HSE06 gives SrFe(AsO4)2 in C2/m a sizes of the largest moments within atomic spheres (Fe) of 3.34 μB.
r²SCAN predicts that BaSr2RhO5 in Immm has an electron mass (along a) of 1.6 m_e, an electron mass (along b) of 6.7 m_e and an electron mass (along c) of 37 m_e.
r2SCAN+rVV10 predicts that La3GeS2 in P-3m1 has an electrons per atom (filled shells, La 5d) of 2.0, an electrons per atom (filled shells, La 4f) of 0.2, a band centre from the Fermi level (filled shells, La 4f) of -2.09 eV, an electrons per atom (filled shells, Ge 4s) of 1.3, a band centre from the Fermi level (filled shells, Ge 4s) of -7.30 eV and an electrons per atom (filled shells, Ge 4p) of 3.0.
r2SCAN with HSE06 band edges gives the F_{O} defect in aluminum vanadate (AlVO4) in C2/m (lattice site 4i, frac. coords [0.14, 0, 0.01]) (remark: further charges may be stable) an emission width at 300 K (hole capture at charge 0) of 0.57 eV.
r2SCAN+rVV10 gives BaLa5S6 in C2/m a unscreened plasma energy of free electrons of 4.63 eV, a least unscreened plasma energy over polarisations of 4.47 eV, a lowest plasmon of 11.45 eV, a plasmonic quality −ε1/ε2 at 633 nm of 0.69, a sunlight absorbed by an opaque piece of 42 % and a daylight through a 10 nm film of 76 %.
M06-SX gives Al3NAs2 in I-4m2 (uniaxial [110] strain of -1.5%) a theoretical band gap of 1.05 eV.
r2SCAN+rVV10 predicts that a film of Os(0001) on Ga2O3(010) (β-gallia structure) (remark: this method failed a lab check: a work of adhesion's change between two substrates) has a work of separation of 2.54 J/m², a work of adhesion (at most twice the metal's surface energy) of 2.54 J/m² and a contact angle of 108 degrees.
As measured, Sr2SnO4 (Cmce) has an optical gap of 4.6 eV (roughly, at an unstated temperature, by optical absorption). HSE06 gives Sr2SnO4 in Cmce a theoretical least direct gap of 4.72 eV, a theoretical band gap with spin-orbit coupling of 4.61 eV and a theoretical least direct gap with spin-orbit coupling of 4.72 eV.
r2SCAN + spin-orbit coupling gives YScSe3 in R3 a valence split off energy of 0.42 eV, a valence spin splitting of 0.00 meV, a valence spin splitting coefficient α of 0.05 eV Å and a conduction spin splitting of 5 meV.
MS2 gives ytterbium arsenate (YbAsO4) in I41/amd (uniaxial [001] strain of -1.5%) a mean electron mass of 0.41 m_e.
r²SCAN gives Ag2GaAl4 in R-3m an absorption of a small sphere in water (400 to 700 nm) of 6.4 μm²/μm³ and an absorption of a small sphere in water (700 to 1350 nm) of 1.6 μm²/μm³.
PBEsol+DMFT gives CsMnBr3 in P63/mmc (+2% biaxial strain in the (0001) plane, other dimensions held) (remark: not the ground state) a largest lasting moment of a d shell in the paramagnet of 4.849 μB and a largest instantaneous moment of a d shell of 4.864 μB.